hexagonal NSnSr$_{3}$ (space group P6$_{3}$/mmc) was studied in r²SCAN+rVV10, where its μ_0M_s equals 0.049 T and its spin polarization P at the Fermi energy equals -27 %.
Within r²SCAN+U, Cs3CeF6 (space group Fm-3m) is found to have a density-of-states mass of conduction electrons of 0.42 m_0, a N$_{c}$ at 300 K of 6.9e+18 cm^-3, a splitting between the lowest CB and the next like-spin CB of 0.72 eV, an energy separation to the opposite-spin conduction band minimum of 0.02 eV, a m$_{h}$* (DOS) of 28 m_0 and a hole effective density of states (Nv) at 300 K of 3.6e+21 cm^-3.
tetragonal KrF$_{2}$(101) on top of rhombohedral Al$_{2}$O$_{3}$(01$\bar{1}$2) was studied in r²SCAN+rVV10 with HSE06 band edges, where its VBO (KrF$_{2}$ relative to Al$_{2}$O$_{3}$) equals -0.72 eV and its CBO (KrF$_{2}$ relative to Al$_{2}$O$_{3}$) equals -4.27 eV.
Experimentally, MgO2 (Pa-3) has an optical gap of 4.41 eV (nanostructure, UV-Vis absorption). B substituting for O in MgO2 (space group Pa-3) (12.5% B) was studied in mTASK, where its calculated largest gap near E$_{F}$ equals 2.719 eV and its calculated E$_{LUMO}$ − E$_{HOMO}$ equals 2.719 eV.